compound & symmetry & case & method & remark & result & observed \\
\hline
TaMoN & R3m & - & r2SCAN & without LO-TO splitting & highest Γ-point phonon frequency 622 cm⁻¹ & - \\
ZrMnBe$_{4}$ & F$\bar{4}$3m & - & r2SCAN & - & magnetization M 0.17 μB/atom & - \\
3C-SiC & F-43m & -2% uniaxial strain along [001] & LDA & doubtful: the result may have an error that comes from the set-up or the analysis & m$_{e}$* 0.30 m_e & unstrained SiC (3C, F-43m): electron mass = 0.32 m_e (conductivity) \\
ordered Sr$_{0.5}$Ca$_{0.5}$Al$_{2}$ & F$\bar{4}$3m & - & r2SCAN & - & density ρ 2.92 g cm⁻³; energy relative to the most stable decomposition products 18 meV/atom; atomisation energy per atom 3.35 eV per atom; total DOS at the Fermi energy 0.44 per eV per atom & - \\
Fe3AsO6 & P1 & - & r2SCAN & - & volume per atom 10.1 Å3/atom & - \\
KLuBr4 & P2/c & - & r2SCAN & - & magnetization M 0.00 μB/atom & - \\
Fe3Cr8S16 & P-4m2 & - & r2SCAN & - & maximum local magnetic moment 3.49 Bohr magnetons; μ$_{0M}$ 0.24 T; FM stabilisation energy against the most favourable competing order -114 meV per magnetic atom & - \\
Cs$_{2}$Po$_{2}$O$_{5}$ & Amm2 & - & HSE06 with spin-orbit coupling & - & fraction of the CBM spin texture along a single axis (HSE06) 89 %; HSE06 spin splitting at the conduction band minimum 163 meV; HSE06 band gap including spin-orbit coupling 2.06 eV; HSE06 share of the spin texture along one axis near the VBM 61 %; HSE06 spin splitting at the valence band maximum 176 meV; HSE06 conduction-band-edge Rashba constant 1.33 eV Å & - \\
Cu2MnTe2 & C2/c & - & HSE06 & - & theoretical bandgap 0.46 eV & - \\
SrBiO$_{2}$Cl & Cmcm & - & r2SCAN & - & E$_{form}$ -2.23 eV per atom & - \\
cubic BaFeO$_{3}$ & - & - & r2SCAN+U+rVV10 & - & maximum local magnetic moment 3.58 Bohr magnetons; μ$_{0M}$ 0.76 T; Fermi-level spin polarization magnitude 77 %; FM stabilisation energy against the most favourable competing order 29 meV per magnetic atom & saturation moment per atom = 0.7 μB (cubic perovskite, powder, in a saturating field, magnetisation) \\
NbS2 & P63/mmc & sheet, 3 layers & PBE+D3(BJ) & - & cleavage energy 0.63 J/m² & - \\
In4P3Sb & P-43m & - & LDA & - & G$_{Hill}$ 29.16 GPa; isotropic Young's modulus in the Voigt–Reuss–Hill (VRH) scheme 75.76 GPa; c$_{11}$ 88.94 GPa; c$_{12}$ 49.84 GPa; c$_{44}$ 38.12 GPa; Voigt-Reuss-Hill Poisson ratio ν$_{VRH}$ 0.299 & - \\
CaLaNi$_{10}$ & P6/mmm & u: 7.8, double counting: fixed, kelvin: 600 & PBEsol+DMFT at 600 K with U = 7.8 eV and a fixed double counting, paramagnetic & - & charge gap of the paramagnetic DMFT solution 0.0 eV; effective mass enhancement from dynamical mean-field theory 1.9; DMFT-calculated electronic heat capacity coefficient per f.u. 82.9 mJ/(mol K²); largest dynamically screened local magnetic moment along a single axis in the paramagnetic phase (DMFT) 0.3 Bohr magnetons; highest DMFT-calculated instantaneous local moment along the quantization axis 1.02 Bohr magnetons & - \\
KLi2NbO4 & P3121 & - & r2SCANh & - & theoretical minimum direct energy gap 6.10 eV; density ρ 3.24 g cm⁻³; energy relative to the most stable decomposition products 46 meV/atom & - \\
rubidium tetraperoxoniobate & I$\bar{4}$2m & - & r2SCAN & - & volume per atom 16.7 Å3/atom & - \\
LiVMoO$_{6}$ & R3 & - & at 0 K, r2SCAN+rVV10 & - & maximum r$_{ij}$^S 26.65 pm/V; clamped Pockels figure of merit n³r maximised over direction 333.2 pm/V; largest clamped electro-optic figure of merit n³r/ε with ε along the field 19.81 pm/V & - \\
nickel chromate & P2/c & - & r2SCAN+rVV10 & - & density ρ 5.24 g cm⁻³; energy relative to the most stable decomposition products 130 meV/atom; atomisation energy per atom 4.90 eV per atom & - \\
tungsten disulfide & P6$_{3}$/mmc & ultrathin sheet, 2 layers & PBE+D3(BJ) & - & cleavage energy 0.58 J/m² & - \\
ordered AgTe$_{0.5}$S$_{1.5}$ & Cc & - & DD-r2SCANH with spin-orbit coupling & - & DD-r2SCANH minimum direct gap minus fundamental gap 0.00 eV & - \\
Sc$_{2}$NiB$_{6}$ & Cmmm & - & PBE & - & E$_{form}$ -0.64 eV per atom & - \\
antimony telluride & Pnma & ultrathin sheet, 2 layers & PBE+D3(BJ) & - & cleavage energy 0.55 J/m² & - \\
low-temperature clinopyroxene LiVSi$_{2}$O$_{6}$ & - & - & r2SCAN+U & - & shear modulus G 75 GPa; Young's modulus 182 GPa & - \\
MgAl2O4 spinel & Fd-3m & - & PBEsol & without LO-TO splitting & highest Γ-point phonon frequency 747 cm⁻¹ & highest zone-centre phonon = 782 cm⁻¹ (cubic spinel, single crystal, Raman spectroscopy) \\